Calculated properties

HfTiAg (P4/nmm); r2SCAN; EFG V_zz (Hf) 1.28 ×10²¹ V/m²; η of the EFG at Hf 0.24; modulus of the hafnium nuclear quadrupole coupling e²Qq/h 104 MHz; maximum hafnium nuclear quadrupole resonance (NQR) frequency 22.3 MHz; EFG V_zz (Ti) 3.46 ×10²¹ V/m²; η of the EFG at Ti 0.03
Ba2Ag3ZnSn4 (P-4m2); r2SCAN; mean atoms-in-molecules (AIM) basin volume for Ba 27.9 Å³; mean atoms-in-molecules (AIM) basin volume for Ag 24.5 Å³; mean atoms-in-molecules (AIM) basin volume for Zn 19.8 Å³; mean atoms-in-molecules (AIM) basin volume for Sn 29.0 Å³
LaCrGe3 (No. 194); r2SCAN; thermal pressure coefficient along the a axis at 300 K 3.8 MPa/K; thermal pressure slope ∂P_th/∂T along b at 300 K 3.8 MPa/K; ∂P_c/∂T at constant strain at 300 K 2.9 MPa/K
sulvanite (Cu3VS4), S-site P; r2SCAN with HSE06 band edges; (0/-1) level relative to the valence band maximum 0.94 eV; (0/-1) level's depth below the conduction band minimum 1.10 eV
Mg3TeO6 (No. 148), H at an interstitial site, growth conditions giving the lowest defect formation energy; r2SCAN with HSE06 band edges; defect formation energy with E_F halfway between the VBM and CBM 0.69 eV
SrPb4Se5 (Immm), (010) surface, 12.2 Å film; HSEsol; calculated band-gap energy 1.62 eV
Bi2Te3 (No. 164), (0001) plane strained biaxially by +1%; rev-vdW-DF2; mean atomic volume 36.2 Å^3/atom [observed: unstrained Bi2Te3 (R-3m): volume = 33.95 Å³/atom (diffraction)]
KGaPu2Cl8 (No. 10); HSE06; calculated band-gap energy 2.82 eV